Computed values

Compound; Symmetry; System; measured; Theory; Remark; Result
Li3BO3 (trilithium borate); R-3c; spin polarisation off; Li3BO3 (P21/c): volume = 8.74 Å³/atom (diffraction); GGA-PBE; -; volume 8.2 Å³ per atom
Bi2O2Se (bismuth oxyselenide); I4/mmm; -; -; a symmetry test for piezoelectricity; -; largest piezoelectric shear coefficient of any cut 0.0 pC/N
CsBaCl3; P213; -; -; GGA-PBE; -; "density 2.85 g/cm³; energy above competing phases 42 meV/atom; cohesive energy 3.72 eV/atom"
MnPtAs; P4/nmm; -; -; r²SCAN; -; "density 10.88 g/cm³; energy above competing phases 311 meV/atom; cohesive energy 4.25 eV/atom; states at Fermi level 0.37 per eV per atom"
SrLu2HfO6; R3; -; -; r²SCAN; -; calculated least direct gap 4.79 eV
CaAgBi; P-62m; -; -; r²SCAN; -; "density 7.47 g/cm³; energy above competing phases -24 meV/atom; states at Fermi level 0.00 per eV per atom"
TaSnTe4; P2/m; -; -; LDA; -; density of states within about 0.2 eV of the Fermi level 0.436 states/eV per atom
Na2S (sodium monosulfide); P-62m; -; Na2S (Fm-3m): density = 1.86 g/cm³ (298 K), cohesive energy = 204.7 kcal/mol, or 2.959 eV per atom; GGA-PBE; -; "density 2.00 g/cm³; energy above competing phases 46 meV/atom; cohesive energy 2.78 eV/atom"
YNbO4; P21; neutral Li interstitial, 24-atom cell; -; TPSS; -; "net spin moment of the cell 0.979 μB; largest spin moment on one atom 0.362 μB"
Na2Eu2Ir; P-3m1; -; -; r2SCAN+rVV10; the magnetic order is undecided; "largest atomic moment 6.69 μB; magnetisation 0.00 T; size of the spin polarisation at Fermi level 0.0 %; lead of parallel spins over the best other order -3 meV per magnetic atom"
LiN; P4/mbm; -; -; r²SCAN; -; volume 9.3 Å³ per atom
IrRhAl2; P3m1; -; -; PET-OMat-S (machine-learned potential); without LO-TO splitting; highest zone-center phonon frequency 349 cm⁻¹
Cs2HgPdCl6; P4/mmm; -; -; HSE; -; calculated band gap 1.09 eV
ScGaN2; P3m1; -; -; r²SCAN; -; volume 13.0 Å³ per atom
UB; C2/m; -; -; r²SCAN; -; "density 15.63 g/cm³; cohesive energy 6.21 eV/atom; states at Fermi level 1.094 per eV per atom"
CuPt-ordered InGaP2; -; -; band gap = 1.85 eV (CuPt-ordered, 298 K, ordered alloy, smallest gap observed); r²SCAN; -; calculated smallest direct gap 1.079 eV
ZrTiN2; P4/mmm; -; -; LDA; -; density of states within about 0.4 eV of the Fermi level 0.398 states/eV per atom
CaSn; Cmcm; constrained to the BaSn lattice; -; r²SCAN; -; "density of states within about 0.2 eV of the Fermi level 0.403 states/eV per atom; mean Fermi velocity 4.165 10⁵ m/s; Drude plasma energy (mean over directions) 2.437 eV; resistivity times mean free path, ρλ (mean over directions) 42.82 10⁻¹⁶ Ω m²"
K4H3Br; Pm-3m; -; -; PET-OMAD-S (machine-learned potential); -; volume 28.1 Å³ per atom
BN: monolayer hexagonal BN with 2 C and 2 O added, structure 8c1e93; -; -; -; our DFT code (PBEsol); -; energy from the start 3.76 eV
NbOI2Cl; C2; -; -; optB86b-vdW; -; volume 28.7 Å³ per atom
Ca3MnN3H; P63/m; -; -; r²SCAN; -; "density 3.26 g/cm³; energy above competing phases 22 meV/atom; cohesive energy 4.24 eV/atom"
Ta2P; Pnnm; -; -; r2SCAN, for the best-conducting or the mean polarisation; above a zero of ε1 at 1.83 eV that is too damped to count; energy of the lowest plasmon for the best-conducting or the mean polarisation 22.35 eV
FrPb2Ta3O10; Amm2; -; -; r²SCAN; -; calculated band gap 2.80 eV
HfZrN2; R3m; -; -; rVV10; -; formation energy -1.53 eV per atom
TlGaPAs; R3m; -; -; GGA-PBEsol; -; bulk modulus 61 GPa
L21 VFe2Al; -; -; -; GGA-PBEsol; -; "shear modulus (Hill average) 147.3 GPa; Young's modulus (Hill average) 366.8 GPa; elastic constant C11 445.7 GPa; elastic constant C12 136.5 GPa; elastic constant C44 142.7 GPa; Poisson's ratio (Hill average) 0.245"
cubic zinc telluride; -; (001) biaxial strain, ε = -0.5%; unstrained ZnTe (zinc blende, F-43m): band gap = 2.25 eV; HSE06@PBE; -; calculated band gap 1.91 eV
(Be, B)-codoped GaAs (10^17.3 and 10^19.2 cm⁻³, respectively) grown at 900 °C with anion share 0.5 under a hydrogen partial pressure of 10^−1 bar and post-annealed at 725 °C; -; -; -; VASP (PBEsol); -; "log10 of the holes per cm³ 18.02; log10 of the solubility per cm³ 20.78; supersaturation 0.619 eV"
RbAuSe3; C2/c; -; -; r2SCAN+rVV10; -; calculated least direct gap 0.75 eV
Rb2LiAlF6; R-3m; -; -; HSE; -; calculated least direct gap 9.70 eV
TaNb2CN2; P-6m2; -; -; GGA-PBEsol; doubtful; "Drude plasma energy (along c) 1.887 eV; resistivity times mean free path, ρλ (along c) 41.52 10⁻¹⁶ Ω m²"